HSE06 hybrid DFT predicts that B2CaH8 in C2, monoclinic has a calculated band gap of 4.98 eV.

Measurements on CeO2 (Fm-3m) find a surface ionisation energy of 7.55 eV (film, (111) face, photoelectron spectroscopy). r2SCAN meta-GGA gives the (111) surface of ceria (CeO2) in Fm-3m (15.6 Å film) an E_vac − E_VBM of 6.57 eV.